DFT results

Calculations on orthorhombic Y4Au3Ge (Pmm2, orthorhombic) with r2SCAN meta-GGA yield a volume of 24 Å³ per atom.

In experiments on CoSb3 (Im-3), the volume is 23.05 Å³/atom (diffraction). Calculations on CoSb3 skutterudite with r2SCAN+D3 yield a volume of 23 Å³ per atom.

With PET-MAD-S 1.6 (machine-learned potential), we obtain for tetragonal Ag3InAl2Se6 (I-4, tetragonal) a volume of 26 Å³ per atom.

With r2SCAN meta-GGA, we obtain for tetragonal Sr2Ni4Sn3Sb (P-4m2, tetragonal) a volume of 21 Å³ per atom.

With r2SCAN meta-GGA, we obtain for GeNb(PO4)3 (R3c) a volume of 13 Å³ per atom.

With r2SCAN meta-GGA, we obtain for SrAlSbO5 (C2/c) a volume of 13 Å³ per atom.

With r2SCAN meta-GGA, we obtain for PKU-5 (Al4B6O15) a volume of 10 Å³ per atom.

Calculations on orthorhombic PdPt2Bi (Imma, orthorhombic) with r2SCAN meta-GGA yield a volume of 18 Å³ per atom.

Calculations on AgGa2Te3I (Cm) with r2SCAN meta-GGA yield a volume of 33 Å³ per atom.

Calculations on Sc6HfZrO2 (Cm) with DFT (PBEsol) yield a volume of 18 Å³ per atom.

Calculations on rhombohedral Cd5Sn3Se8 (R-3m, rhombohedral) (-3% biaxial strain in the (0001) plane) with DFT (PBEsol) yield a volume of 23 Å³ per atom.

Calculations on Sc3As2Se (P63/mmc) (+1.5% uniaxial strain along [0001]) with r2SCAN meta-GGA yield a volume of 21 Å³ per atom.

Calculations on InTaS2 (P-6m2) with r2SCAN+rVV10 yield a volume of 20 Å³ per atom.

Calculations on orthorhombic Ti3VGa2 (Cmmm, orthorhombic) with r2SCAN meta-GGA yield a volume of 16 Å³ per atom.

Calculations on rhombohedral CsZnCdBO3Cl2 (R3, rhombohedral) with r2SCAN+D3(BJ) yield a volume of 25 Å³ per atom.

With PET-OMat-S (machine-learned potential), we obtain for tetragonal Os4IrCoSi2 (P-4m2, tetragonal) a volume of 13 Å³ per atom.

With DFT (PBEsol), we obtain for orthorhombic Y2Ni2Ga (Immm, orthorhombic) (-0.75% biaxial strain in the (001) plane) a volume of 18 Å³ per atom.

With DFT-LDA, we obtain for tetragonal Ag2WS4 (I-42m, tetragonal) a volume of 22 Å³ per atom.

Calculations on orthorhombic CoMo3 (Immm, orthorhombic) (-0.5% uniaxial strain along [001]) with HISS yield a volume of 15 Å³ per atom.

Calculations on monoclinic Na3Nd2TbSe6 (C2/m, monoclinic) with r2SCAN+rVV10 yield a volume of 26 Å³ per atom.

Experimentally, Cs2CeCl6 (P-3m1) has a volume of 32.48 Å³/atom (diffraction). Calculations on cubic Cs2CeCl6 (Fm-3m, cubic) with PBEsol0 yield a volume of 33 Å³ per atom.

When Al (Fm-3m) is measured, the volume is 16.60 Å³/atom (diffraction). Calculations on dhcp Al (P63/mmc) with r2SCAN meta-GGA yield a volume of 16 Å³ per atom.

With r2SCAN+rVV10, we obtain for triclinic C13H14FIN2 (P-1, triclinic) a volume of 10 Å³ per atom.

With HSE06 hybrid DFT, we obtain for monoclinic Ba12Sr4Ca7GeMo8O48 (Cm, monoclinic) a volume of 15 Å³ per atom.